formula	symmetry	system	functional	remark	result	expt.
CaMg3GeN4	Cm	Al on Mg's site, site 2a at 0.79 0 0.15, in equilibrium with the phases into which the crystal would decompose	r2SCAN with HSE06 band edges	-	defect formation energy ΔHD,q (q = +1, EF = EV) -1.09 eV; defect formation energy ΔHD,q (q = 0, EF = EV) 1.21 eV; defect formation energy ΔHD,q (q = -1, EF = EV) 3.79 eV	-
monoclinic AgZn2Te3	Cc	-	r2SCAN+rVV10	-	elastic constant C44 5.1 GPa; elastic constant C55 10.5 GPa; elastic constant C66 14.4 GPa; elastic constant C15 5.2 GPa; elastic constant C25 -4.8 GPa; elastic constant C35 0.6 GPa	-
monoclinic YSeS	P21/c	-	r²SCAN	-	G-modulus 43.1 GPa; Young modulus 109 GPa; lateral contraction ratio ν 0.27; D_calc 5.12 g/cm3; bulk modulus B 76.7 GPa; universal anisotropy index A^U 0.34	-
monoclinic Ac2CoRhO6	P21/c	-	r2SCAN+U	-	volume magnetization μ0M 0.36 T; spin polarisation P(EF) -100 %	-
marcasite-type OsTe2	-	holes	HSE06+SOC	-	maximum S²σ/τ at 300 K 8.6 ×10¹⁰ W/(m K² s); maximum S²σ/τ at 600 K 27 ×10¹⁰ W/(m K² s); maximum S²σ/τ at 900 K 47 ×10¹⁰ W/(m K² s)	-
rhombohedral LuBiO3	R3c	-	r²SCAN	-	√⟨u²⟩ per Cartesian component for Lu at 298 K 0.076 Å; √⟨u²⟩ per Cartesian component for Bi at 298 K 0.089 Å; √⟨u²⟩ per Cartesian component for O at 298 K 0.098 Å	-
orthorhombic LaRh(001)/tetragonal Ba2ZrO4(001) interface	-	-	r2SCAN+rVV10	this method failed a lab check: work of separation	ideal work of separation 1.08 J m⁻²	-
cubic Hg3Te2Br2	I213	-	HSE	-	ε_inf 6.42; refractive index n 2.53; optical birefringence 0.000; reflectance in the transparent region below the gap 0.188; electronic polarizability 33.7 Å³ per formula unit	-
rhombohedral TaSe2	R-3m	-	r2SCAN+rVV10	-	unscreened Drude plasma energy 4.35 eV; minimum Drude plasma frequency over polarization directions 1.78 eV; lowest-energy plasmon 20.61 eV; −Re(ε)/Im(ε) at a wavelength of 633 nm 0.20; solar-weighted absorptance of an optically thick sample 54 %	TaSe2 (P63/mmc): plasma energy = 0.746 eV (along c, from the spectral weight below 2,000 cm⁻¹, by infrared reflectivity, on a single crystal)
C2H18MnN2O12S2	P-1	-	r2SCAN+SOC	-	magnetocrystalline anisotropy coefficient 0.0092 MJ/m³; anisotropy energy E_ani 0.018 meV per magnetic atom; spin part of the magnetisation 0.19 T	-
film of cubic GaAs(100) on tetragonal LiOH(001)	-	-	r2SCAN+rVV10 with HSE06 band edges	-	hole barrier from GaAs into LiOH 4.01 eV; electron barrier from LiOH into GaAs -0.87 eV	-
tetragonal Rb4AgPu3O12	I4/m	-	r2SCAN+U	-	net spin magnetisation including spin-orbit coupling 2.75 μB per formula unit	-
tetragonal IrGa3	P42/mnm	electrons in the conduction band	HSE06+SOC	-	maximum S²σ/τ at 300 K 8.3 ×10¹⁰ W/(m K² s); maximum S²σ/τ at 600 K 27 ×10¹⁰ W/(m K² s); maximum S²σ/τ at 900 K 51 ×10¹⁰ W/(m K² s)	-
CdMoTeO6	P-421m	-	DD-r2SCANH with spin-orbit coupling	-	excess of the smallest direct bandgap over the fundamental bandgap at the DD-r2SCANH level 0.10 eV	-
C19H16N4O	Cc	-	r2SCAN+rVV10	-	ΔEf -0.05 eV per atom	-
NaAcSe2	I41/amd	-	r2SCAN+rVV10	-	density of states effective mass for electrons 1.4 mₑ; effective density of states in the conduction band at 300 K 4e+19 per cm³; gap to the next-higher conduction band 0.00 eV; mh* 1.3 mₑ; mdh* 3.9 mₑ; VB effective density of states at 300 K 1.9e+20 per cm³	-
tetragonal Ni4FeS4	I-42m	-	r²SCAN	-	real part of the relative permittivity at 633 nm -6.3; imaginary permittivity ε″ at 633 nm 16	-
cubic In7Bi	Fm-3m	-	r²SCAN	elastically unstable	D_calc 7.68 g/cm3	-
alpha-PbF2	Pnma	-	r²SCAN	-	elastic constant C44 5.7 GPa; elastic constant C55 17.1 GPa; elastic constant C66 30.5 GPa	-
monoclinic Cr4Mn2Ga3N3	C2/c	-	r²SCAN	-	density of electronic states at εF 0.25 per eV per atom	-
cubic Sc3Ga5O12	Ia-3d	Si_Ga, 24d site (0.38, 0, 0.25)	r2SCAN with HSE06 band edges	further charges may be stable	number of unpaired electrons (q = +1) 0.00; number of unpaired electrons (q = 0) 1	-
hexagonal LaPd4B	P6/mmm	-	r²SCAN	-	interband part of Im ε(ω) at a photon energy of 0.5 eV 51; interband part of Im ε(ω) at a photon energy of 0.75 eV 33; interband part of Im ε(ω) at a photon energy of 1 eV 30; interband part of Im ε(ω) at a photon energy of 1.25 eV 30; interband part of Im ε(ω) at a photon energy of 1.5 eV 24; interband part of Im ε(ω) at a photon energy of 2 eV 23	-
monoclinic C4H12CuN2O4	P21/c	-	r2SCAN+rVV10	-	formation energy relative to the convex hull 79 meV atom⁻¹; cohesive energy of the solid 4.23 eV per atom; D_calc 1.94 g/cm3	-
cubic Cs2SrHgF6	Fm-3m	-	r²SCAN	-	electron effective mass m* 0.71 mₑ	-
film of tetragonal Ga2Te5(101) on monoclinic Cu2SiSe3(010)	-	-	r2SCAN+rVV10 with HSE06 band edges	-	hole barrier from Ga2Te5 into Cu2SiSe3 -0.38 eV; electron barrier from Cu2SiSe3 into Ga2Te5 -0.30 eV	-
cubic C	Fd-3m	As_C-Si_C	r²SCAN	-	metastable (+1/0) defect level above the top of the valence band 4.12 eV; metastable (0/-1) defect level above the top of the valence band 3.78 eV	-
Na2Cu2PuS4	C2/m	-	r²SCAN	-	nearest-neighbour Cu–S distance 2.30 Å; nearest-neighbour Pu–S distance 2.70 Å; nearest-neighbour Na–S distance 2.91 Å	-
orthorhombic Sn2Se3	Pnma	(010) face, 6.0 Å thick film	HSE	doubtful: the cells may differ in a second way, such as a distortion that only some of them made, so their differences needn't come from the stated change	CBM depth below vacuum 4.16 eV	-
monoclinic Ca2RuBiO6	C2/m	-	HSE	doubtful: it includes the strain energy of another functional's geometry	ΔEf -1.86 eV per atom	-
monoclinic Li3Zn2SbO6	C2/m	Li_Zn, in the growth limit that most favours this defect	r2SCAN with HSE06 band edges	further charges may be stable	defect formation energy with EF halfway between the VBM and CBM -0.37 eV	-
trigonal Rb2LiIrBr6	P-3m1	-	r²SCAN	-	static dielectric constant 7.6	-
Y12Ni6Pt	Im-3	-	r²SCAN	-	magnetization M 0.21 Bohr magnetons per atom	-